Simulation summary

| compound | space group | system | method | calculated band gap E_g [eV] | observed |
|---|---|---|---|---|---|
| V4Rh intermetallic | No. 12 | - | HSE06 | 0.00 | - |
| FeCo2Ga intermetallic | No. 225 | +1.5% uniaxial deformation along [111], cell otherwise fixed | PBEsol+DMFT | 0.00 | unstrained FeCo2Ga (Fm-3m): band gap 0 eV (metallic, no gap) |
| spinel CdIn2O4 | Fd-3m | +2% biaxial strain in the (110) plane | r²SCAN+D3(BJ)-ATM | 1.40 | - |
| Tl2Ca3I8 | C2/m | - | HSE06 | 4.28 | - |
| lithium cadmium zinc arsenide (Li2CdZnAs2) | No. 160 | in the Li2CdZnP2 lattice | WC | 0.45 | - |
| HfZr3W8 intermetallic | No. 160 | - | r2SCAN | 0.00 | - |
| CuAlTe2 | Fdd2 | - | HSE06 | 2.22 | CuAlTe2 (I-42d): band gap 2.06 eV |
| PdNi2AgSn2 intermetallic | No. 65 | - | HSE03 | 0.00 | - |